DFT results

We ran PBEsol+DMFT on Co3Al4 (I4/mmm) (+0.75% biaxial strain in the (001) plane) and found that its electronic heat capacity coefficient γ is 46.151 mJ/(mol K²).
We ran DFT-r2SCAN on tetragonal barium rhodium palladium germanide (BaRhPdGe2) (I-4m2, no. 119) and found that its energy above hull is 54 meV/atom, its cohesive energy is 4.58 eV/atom, its states at Fermi level is 0.69 per eV per atom, its unenhanced Sommerfeld coefficient is 8.15 mJ/(mol K²) and its density is 7.42 g/cm³.
When hexagonal lanthanum zirconium boride (LaZrB4) (P6/mmm, no. 191) is calculated with DFT-PBEsol, the entropy at 298.15 K is 94.08 J/(mol K).
We ran DFT-r2SCAN on orthorhombic Y6CoSn2 intermetallic (Imm2, no. 44) and found that its energy above hull is 52 meV/atom, its cohesive energy is 4.49 eV/atom, its states at Fermi level is 0.39 per eV per atom, its unenhanced Sommerfeld coefficient is 8.28 mJ/(mol K²), its density is 5.56 g/cm³ and its formation energy with spin-orbit coupling is -0.494 eV/atom.
We ran DFT-r2SCAN on Sc6NbO12 (R-3) and found that its energy above hull is 72 meV/atom, its cohesive energy is 6.93 eV/atom, its states at Fermi level is 0.43 per eV per atom, its unenhanced Sommerfeld coefficient is 19.4 mJ/(mol K²) and its density is 4.24 g/cm³.
We ran DFT-r2SCAN on tetragonal LaW2Ge2C (P4/mmm, no. 123) and found that its energy above hull is 105 meV/atom, its cohesive energy is 6.21 eV/atom, its states at Fermi level is 0.37 per eV per atom, its unenhanced Sommerfeld coefficient is 5.22 mJ/(mol K²), its density is 10.82 g/cm³ and its formation energy with spin-orbit coupling is -0.327 eV/atom.
We ran DFT-r2SCAN on Ba3Pt7Ag2 (R-3m) and found that its energy above hull is 0.0 meV/atom, its cohesive energy is 4.97 eV/atom, its states at Fermi level is 0.40 per eV per atom, its unenhanced Sommerfeld coefficient is 11.3 mJ/(mol K²), its density is 13.28 g/cm³ and its formation energy with spin-orbit coupling is -0.631 eV/atom.
We ran PBEsol+DMFT on VMoNbS6 (Cm) and found that its electronic heat capacity coefficient γ is 7.524 mJ/(mol K²).
When tetragonal calcium magnesium cobalt oxide (CaMg14CoO16) (P4/mmm, no. 123) is calculated with r2SCAN+U, the vibrational entropy (50 K) is 6 J/(mol K), the vibrational entropy (100 K) is 54 J/(mol K), the vibrational entropy (200 K) is 259 J/(mol K), the vibrational entropy (298 K) is 470 J/(mol K), the vibrational entropy (600 K) is 947 J/(mol K) and the vibrational entropy (1000 K) is 1338 J/(mol K).
We ran DFT-r2SCAN on double perovskite La2CuRhO6 and found that its energy above hull is 0.0 meV/atom, its cohesive energy is 5.75 eV/atom, its states at Fermi level is 0.03 per eV per atom, its unenhanced Sommerfeld coefficient is 0.8 mJ/(mol K²) and its density is 7.34 g/cm³.
When tetragonal hafnium nitride (Hf4N5) (I4/m, no. 87) is calculated with r2SCAN, harmonic, the ratio of the lowest phonon gap's upper edge to its lower (1 if there is no gap) by r2SCAN is 1.4, the zero-point energy by r2SCAN is 63.7 meV per atom and the vibrational entropy at 298 K by r2SCAN is 190.8 J/(mol K).
When 1T-HfTe2 (P-3m1, no. 164) is calculated with r2SCAN+rVV10, the energy above hull is 0.0 meV/atom, the cohesive energy is 4.88 eV/atom, the states at Fermi level is 0.12 per eV per atom, the unenhanced Sommerfeld coefficient is 0.87 mJ/(mol K²), the density is 7.78 g/cm³ and the formation energy with spin-orbit coupling is -0.977 eV/atom.
We ran first-order quasi-harmonic phonons in HSE06 (with r2SCAN's k-mesh correction) on monoclinic CsBaPO4 (P2_1/m, no. 11) and found that its mean linear thermal expansion at 300 K by HSE06 is 27.2 10⁻⁶/K, its mean Grüneisen parameter at 300 K by HSE06 is 1.43, its thermal pressure coefficient at 300 K by HSE06 is 2.10 MPa/K, its Reuss bulk modulus at 300 K by HSE06 is 24.1 GPa, its heat capacity at constant pressure at 300 K by HSE06 is 133.7 J/(mol K) and its volume at 300 K with vibrations by HSE06 is 21.26 Å³ per atom.
We ran PBEsol+DMFT on A15 Mo3Al (Pm-3n) and found that its electronic heat capacity coefficient γ is 4.524 mJ/(mol K²).
When amorphous Hf28.5Al5.8O65.7 is calculated with r2SCAN+rVV10 (remark: a learned potential made the glass), the vibrational entropy at 300 K is 2.30 k_B per atom and the zero-point energy is 71.2 meV/atom.
When LuCoC2 (Amm2) is measured, the Sommerfeld coefficient is 5.92 mJ/(mol K²) (from 1.7 to 7.7 K, from the heat capacity, on a single crystal). When orthorhombic lutetium cobalt carbide (LuCoC2) (Amm2, no. 38) is calculated with DFT-r2SCAN, the electron phonon coupling lambda is 0.32, the three lowest branches share of lambda is 20 %, the superconducting temperature is 0.00 K, the superconducting temperature anisotropic is 0.12 K, the Sommerfeld coefficient with phonon enhancement is 5.2 mJ/(K² mol of formula units) and the states of both spins at Fermi level is 0.42 per eV per atom.